The electron affinity of zinc is not positive, as its atom forms no stable anion. Uranium's electron affinity is 0.31 eV.